Calculated properties

r²SCAN predicts that CrMn2 (P63/mmc) has an energy above the convex hull of 193 meV atom⁻¹, a cohesive energy of the solid of 3.12 eV per atom, a D(E_F) of 0.59 per eV per atom, a bare linear specific-heat coefficient γ_b of 4.14 mJ/(mol K²) and a crystal density of 6.20 g/cc. r²SCAN gives Zr6FeCo5 (Cmmm) an energy above the convex hull of 13 meV atom⁻¹, a cohesive energy of the solid of 5.48 eV per atom, a D(E_F) of 0.53 per eV per atom, a bare linear specific-heat coefficient γ_b of 15.0 mJ/(mol K²) and a crystal density of 7.54 g/cc. PBEsol+DMFT gives TiIrCuAl5 (P3m1) a Sommerfeld coefficient γ of 6.616 mJ/(mol K²). r²SCAN gives Ni6Ge2Si (P-62m) an energy above the convex hull of 0.0 meV atom⁻¹, a cohesive energy of the solid of 4.85 eV per atom, a D(E_F) of 0.26 per eV per atom, a bare linear specific-heat coefficient γ_b of 5.49 mJ/(mol K²) and a crystal density of 8.40 g/cc. PBEsol+DMFT gives WCoPt2 (P4/mmm) (remark: not the ground state) a Sommerfeld coefficient γ of 18.252 mJ/(mol K²). r²SCAN predicts that NiPt (Cmmm) has an energy above the convex hull of 105 meV atom⁻¹, a cohesive energy of the solid of 5.19 eV per atom, a D(E_F) of 1.09 per eV per atom, a bare linear specific-heat coefficient γ_b of 5.14 mJ/(mol K²), a crystal density of 15.86 g/cc and an E_form (SOC) of -0.021 eV per atom. When NiPt (P4/mmm) is measured, the formation enthalpy is -19 kJ/mol (298 K, calorimetry). When Pt0.5Ni0.5 (alloy, disordered fcc, Fm-3m) is measured, the Sommerfeld coefficient is 12.81 mJ/(mol K²) (polycrystal, disordered, low-temperature specific heat). r²SCAN gives tarbuttite (Zn2(PO4)(OH)) a vibrational entropy S_vib at T = 50 K of 10.8 J/(mol K), a vibrational entropy S_vib at T = 100 K of 39.6 J/(mol K), a vibrational entropy S_vib at T = 200 K of 99.0 J/(mol K), a vibrational entropy S_vib at T = 298 K of 151.2 J/(mol K), a vibrational entropy S_vib at T = 600 K of 269.1 J/(mol K) and a vibrational entropy S_vib at T = 1000 K of 370.8 J/(mol K). r²SCAN predicts that Ba3Zn4 (Cmcm) has an energy above the convex hull of 36 meV atom⁻¹, a cohesive energy of the solid of 1.89 eV per atom, a D(E_F) of 0.70 per eV per atom, a bare linear specific-heat coefficient γ_b of 11.48 mJ/(mol K²) and a crystal density of 5.17 g/cc. PBEsol+DMFT predicts that WMoCuPt (Pmmm) has a Sommerfeld coefficient γ of 7.244 mJ/(mol K²). r²SCAN predicts that ZrAuIn (F-43m) has a vibrational entropy S_vib at T = 50 K of 12.9 J/(mol K), a vibrational entropy S_vib at T = 100 K of 41.4 J/(mol K), a vibrational entropy S_vib at T = 200 K of 84.9 J/(mol K), a vibrational entropy S_vib at T = 298 K of 112.8 J/(mol K), a vibrational entropy S_vib at T = 600 K of 164.1 J/(mol K) and a vibrational entropy S_vib at T = 1000 K of 202.2 J/(mol K). r²SCAN predicts that ordered Ta0.5Nb0.5W2Mo (P-4m2) has an energy above the convex hull of 6 meV atom⁻¹, a cohesive energy of the solid of 7.29 eV per atom, a D(E_F) of 0.42 per eV per atom, a bare linear specific-heat coefficient γ_b of 4.00 mJ/(mol K²), a crystal density of 15.35 g/cc and an E_form (SOC) of -0.094 eV per atom. r²SCAN gives the AuGa2-based alloy with site fractions of 2/7 Cu on the Au sublattice and 6/14 Bi on the Ga sublattice (remark: it fails the test of stability) a relative volume of formation of -0.90 %, a formation energy of -0.0328 eV/atom and a decomposition energy (compound minus competing phases) of 0.1114 eV/atom. r²SCAN gives TaVRh (Amm2) an energy above the convex hull of 44 meV atom⁻¹, a cohesive energy of the solid of 6.40 eV per atom, a D(E_F) of 0.98 per eV per atom, a bare linear specific-heat coefficient γ_b of 6.90 mJ/(mol K²), a crystal density of 12.31 g/cc and an E_form (SOC) of -0.380 eV per atom. PBEsol+DMFT predicts that Ca2Rh6B (Fm-3m) has a Sommerfeld coefficient γ of 17.883 mJ/(mol K²). r²SCAN predicts that Mg2Pt3O8 (C2/m) has an isochoric molar heat capacity at 50 K of 27 J/(mol K), an isochoric molar heat capacity at 100 K of 78 J/(mol K), an isochoric molar heat capacity at 200 K of 174 J/(mol K), an isochoric molar heat capacity at 298 K of 234 J/(mol K), an isochoric molar heat capacity at 600 K of 296 J/(mol K) and an isochoric molar heat capacity at 1000 K of 313 J/(mol K). PBEsol+DMFT predicts that Ni2SnSb (P-6m2) (under biaxial strain of +2.25% in the (11-20) plane) has a Sommerfeld coefficient γ of 6.412 mJ/(mol K²). r²SCAN predicts that ScRhAl (Pnma) has an energy above the convex hull of 33 meV atom⁻¹, a cohesive energy of the solid of 5.32 eV per atom, a D(E_F) of 0.57 per eV per atom, a bare linear specific-heat coefficient γ_b of 4.05 mJ/(mol K²) and a crystal density of 5.72 g/cc. r²SCAN+U gives KCr(SO4)2 (P-3) a vibrational entropy S_vib at T = 50 K of 18 J/(mol K), a vibrational entropy S_vib at T = 100 K of 61 J/(mol K), a vibrational entropy S_vib at T = 200 K of 145 J/(mol K), a vibrational entropy S_vib at T = 298 K of 214 J/(mol K), a vibrational entropy S_vib at T = 600 K of 373 J/(mol K) and a vibrational entropy S_vib at T = 1000 K of 511 J/(mol K). Measurements on KCr(SO4)2 (trigonal) find a standard entropy of 240 J/(mol K). r²SCAN gives LaIn8 (I4/mmm) an energy above the convex hull of 60 meV atom⁻¹, a cohesive energy of the solid of 2.78 eV per atom, a D(E_F) of 0.54 per eV per atom, a bare linear specific-heat coefficient γ_b of 11.52 mJ/(mol K²) and a crystal density of 7.32 g/cc. r²SCAN gives CaCuO2 (P4/mmm) an isochoric molar heat capacity at 50 K of 10.0 J/(mol K), an isochoric molar heat capacity at 100 K of 36.8 J/(mol K), an isochoric molar heat capacity at 200 K of 69.6 J/(mol K), an isochoric molar heat capacity at 298 K of 83.2 J/(mol K), an isochoric molar heat capacity at 600 K of 94.8 J/(mol K) and an isochoric molar heat capacity at 1000 K of 98.0 J/(mol K). PET-OMAD-S (machine-learned potential) predicts that Au2Sn (I4/mmm) has a S(298.15 K) of 158.16 J/(mol K). r²SCAN gives Ag2TeO5 (Cc) a vibrational entropy S_vib at T = 50 K of 22.4 J/(mol K), a vibrational entropy S_vib at T = 100 K of 60.8 J/(mol K), a vibrational entropy S_vib at T = 200 K of 130.4 J/(mol K), a vibrational entropy S_vib at T = 298 K of 187.2 J/(mol K), a vibrational entropy S_vib at T = 600 K of 308.0 J/(mol K) and a vibrational entropy S_vib at T = 1000 K of 405.6 J/(mol K). r²SCAN predicts that CuSn2 (Pnma) has an energy above the convex hull of 118 meV atom⁻¹, a cohesive energy of the solid of 3.35 eV per atom, a D(E_F) of 0.37 per eV per atom, a bare linear specific-heat coefficient γ_b of 2.61 mJ/(mol K²), a crystal density of 7.80 g/cc and an E_form (SOC) of 0.123 eV per atom. PBEsol+DMFT predicts that GdNi4As2 (P42/mnm) has a Sommerfeld coefficient γ of 14.952 mJ/(mol K²).